First-principles data

4H-germanium (+1.5% biaxial strain in the (10-10) plane) was studied in PBEsol, where its lattice constant c equals 13.36 Å, its density equals 5.132 g/cm³, its mean distance to the nearest neighbour equals 2.467 Å, its shortest distance from Ge to its first shell of neighbours equals 2.467 Å, its longest distance from Ge to its first shell of neighbours equals 2.507 Å and its strain normal to the (10-10) plane equals -0.793 %. In the lab, unstrained Ge (4-layer polytype, P63/mmc) shows a = 3.99, c = 13.107 Å (powder X-ray diffraction refinement). In the lab, unstrained Ge (α, Fd-3m) shows a density of 5.32 g/cm³.